Calculations on Zr2InGa2 in P4/mbm with DFT-r2SCAN yield a volume of 19.4 Å^3/atom.
Calculations on Ca<sub>2</sub>Ti<sub>2</sub>O<sub>5</sub>Br<sub>2</sub> in I4/mmm with r2SCAN+rVV10 yield a volume of 16.7 Å^3/atom.
Calculations on NdRuBr in C2/m with vdW-DF-cx yield a volume of 27.4 Å^3/atom.
Calculations on ZnIn<sub>2</sub>GeN<sub>4</sub> in I-42m with DFT-r2SCAN yield a volume of 13.4 Å^3/atom.
Calculations on NbRu2Al in Fm-3m with DFT (LDA) yield a volume of 14.1 Å^3/atom. Measurements on NbRu2Al (Fm-3m) find a volume of 14.43 Å³/atom (diffraction).
Calculations on Ga<sub>2</sub>AlBSb<sub>4</sub> in I-42m with r2SCAN-L yield a volume of 26.0 Å^3/atom.
With r2SCAN+rVV10, we obtain for Tl<sub>2</sub>PbI<sub>2</sub>Br<sub>2</sub> in I4/mmm a volume of 41.5 Å^3/atom.
Calculations on Mg5Zn3 in Cmmm with optPBE-vdW yield a volume of 19.3 Å^3/atom.
With r2SCAN+rVV10, we obtain for Au2SnTe in P21/m a volume of 23.8 Å^3/atom.
With DFT-r2SCAN, we obtain for Nb3VN4 in P63/mmc a volume of 10.4 Å^3/atom.
With MACE-MPA-0 (machine-learned potential), we obtain for BaBiBO4 in C2/m a volume of 16.2 Å^3/atom.
With DFT-r2SCAN, we obtain for HfCu<sub>2</sub>Ga<sub>2</sub> in I4/mmm a volume of 15.1 Å^3/atom.
With DFT-r2SCAN, we obtain for Ba<sub>2</sub>Ho(BO<sub>3</sub>)<sub>2</sub>Cl in P2<sub>1</sub>/m a volume of 15.9 Å^3/atom. When it is measured, the volume is 15.98 Å³/atom (diffraction).
Calculations on Tl<sub>4</sub>HgBr<sub>6</sub> in P4/mnc with r2SCAN+rVV10 yield a volume of 31.0 Å^3/atom. As measured, it has a volume of 32.29 Å³/atom (diffraction).
With SOGGA11, we obtain for TiAgPtAl in I-4m2 a volume of 16.1 Å^3/atom.
Calculations on KOs2O6 in Fd-3m with DFT-PBE yield a volume of 14.7 Å^3/atom. In the lab, KOs2O6 (Fd-3m) shows a volume of 14.25 Å³/atom (diffraction).
With DFT-r2SCAN, we obtain for Cu<sub>14</sub>AuAs in Amm2 a volume of 12.2 Å^3/atom.
With DFT-PBEsol, we obtain for Ba6Ni5O15 in R32 (-1% biaxial strain in the (10-10) plane) a volume of 13.4 Å^3/atom.
Calculations on Hf<sub>2</sub>ZrSi<sub>2</sub> in P4/mbm with DFT-r2SCAN yield a volume of 18.2 Å^3/atom.
With DFT-PBEsol, we obtain for Al3In2As5 in Imm2 a volume of 24.8 Å^3/atom.
With r2SCAN+U, we obtain for FePO<sub>4</sub> in I-4 a volume of 16.6 Å^3/atom. In experiments on FePO4 (P3121), the volume is 13.66 Å³/atom (293 K, diffraction).
Calculations on K8Sc9Zr18O18N18 in Cm with DFT-r2SCAN yield a volume of 13.1 Å^3/atom.
Calculations on NaEuAg2In4 in Amm2 with DFT-r2SCAN yield a volume of 24.4 Å^3/atom.
With DFT-r2SCAN, we obtain for Rb3GdBr6 in C2/c a volume of 38.2 Å^3/atom.